According to HSE03, rhombohedral GeSi7C2 (#160) (-3% isotropic strain within the (0001) plane) has a theoretical energy gap of 0.00 eV.
At the r2SCAN+rVV10 level, monoclinic Rb3ScPu2S6 (#12) shows a volume of 26.9 Å^3/atom.
At the r2SCAN+rVV10 level, Te0.7Si0.22As0.08 glass (remark: a learned potential made the glass) shows a dens. of 4.832 g/cm³, an E-modulus of 18.620 GPa, an average atomic coordination of 2.570, an average distance between bonded atoms of 2.600 Å and an E_form of 0.052 eV atom⁻¹.
According to r2SCAN, monoclinic Pd3Fe7 (#12) (moments aligned ferromagnetically) has an a-axis length of 13.60 Å, a lattice parameter b of 3.801 Å, a c-axis length of 5.241 Å, a crystallographic density Dx of 8.958 g/cm³, a mean distance to the closest neighbouring atom of 2.562 Å and an interaxial angle β in the conventional cell of 103.7 degrees.
At the r2SCAN level, tetragonal Y2RuCu (#123) shows a real part of the dielectric function at 633 nm of -2.0 and an imaginary part of the dielectric constant at a wavelength of 633 nm of 17.
According to r2SCAN, tetragonal Sc6GaAl (#123) has a shear modulus μ of 45.0 GPa, an E-modulus of 110 GPa, a Poisson's ratio ν of 0.22, a crystallographic density Dx of 3.53 g/cm³, a K of 65.5 GPa and an elastic anisotropy index Aᵁ of 0.14.
At the r2SCAN level, monoclinic KBa2P5O15 (#7) shows a heat of formation of -2.67 eV atom⁻¹.
At the r2SCAN+rVV10 level, RbAmSe4 (P4/nbm) shows a volume of 28.4 Å^3/atom.
According to RPA+ on r2SCAN's orbitals, zinc-vacancy-assisted migration of zinc-site magnesium in ZnO (q = -2) (remark: this method missed its lab check) has a (0 0 1) in-plane migration barrier of 1.10 eV.
According to r2SCAN, Mg3Rh2Sn2 (R-3m) has an absorption cross section per particle volume (C_abs/V) for a small sphere immersed in water, 400 to 700 nm of 21 μm²/μm³ and an absorption cross section per particle volume (C_abs/V) for a small sphere immersed in water, 700 to 1350 nm of 5.4 μm²/μm³.
According to BEEF-vdW, with its ensemble's spread, GdPd3 (Pm-3m) has a heat of formation of -0.86 eV atom⁻¹. In experiments on it, the formation enthalpy is -319 kJ/mol (powder, direct synthesis calorimetry).
At the HSE06 level, Ti2W (I4/mmm) (-3% biaxial strain in the (001) plane) shows a density of electronic states g(E) within roughly 0.2 eV on either side of the Fermi level of 1.100 states/eV per atom, a Fermi velocity averaged over the Fermi surface of 3.583 10⁵ m/s, a strain energy per atom of 20.79 meV atom⁻¹ and a mean in-plane normal stress in the tension-positive convention of -7.141 GPa.
At the PBEsol level, monoclinic YSc3O8 (#8) shows a lowest zone-centre optic mode frequency (negative when imaginary) of 148.1 1/cm, a direction-averaged optical dielectric constant of 4.737 and a zero-frequency electronic refractive index (directional average) of 2.176.
At the r2SCAN level, trigonal SrZnPdF6 (#149) shows a K0 of 71 GPa.
According to r2SCAN+U, olivine-type LiNiAsO4 has a K0 of 101 GPa.
At the r2SCAN+U level, tetragonal BiFeTaO6 (#102) shows a magnetization M of 0.00 μB/atom.